## U2H14C3S2N2O13F2 (P21, Z = 2, 150 K, diffraction)
Measured results
cell volume V: 791.5 Å³

## AgCd (CsCl type, Pm-3m, Z = 1)
Measured results
cell volume V: 36.59 Å³

## CeTmS3 (Pnma, 60 atoms per cell, 193 K, diffraction)
Measured results
cell volume V: 1378 Å³

## Cr3Ge (β-W type, Pm-3n, 8 atoms per cell)
Measured results
cell volume V: 98.23 Å³

## Y2Ni7 (R-3m, hexagonal axes, Z = 6, polycrystal, powder XRD)
Measured results
cell volume V: 764.2 Å³

## Lu3Al5O12 (garnet, Ia-3d, Z = 8)
Measured results
cell volume V: 1692 Å³

## NaNBa3 (hexagonal antiperovskite, P63/mmc, Z = 2)
Measured results
cell volume V: 430.8 Å³

## ZrOs2 (MgZn2 type (C14), P63/mmc, 12 atoms per cell)
Measured results
cell volume V: 198.8 Å³

## Rb (Im-3m, 2 atoms per cell, 77 K, diffraction)
Measured results
cell volume V: 176.3 Å³

## PrAgSb2 (P4/nmm, 8 atoms per cell, polycrystal, quoted from Sologub et al.)
Measured results
cell volume V: 201.8 Å³

## PdTe (NiAs type, P63/mmc, 4 atoms per cell)
Measured results
cell volume V: 84.65 Å³

## ZnHg(SeCN)4 (I-4, 28 atoms per cell, single crystal, 293 K, single-crystal X-ray diffraction)
Measured results
cell volume V: 596.9 Å³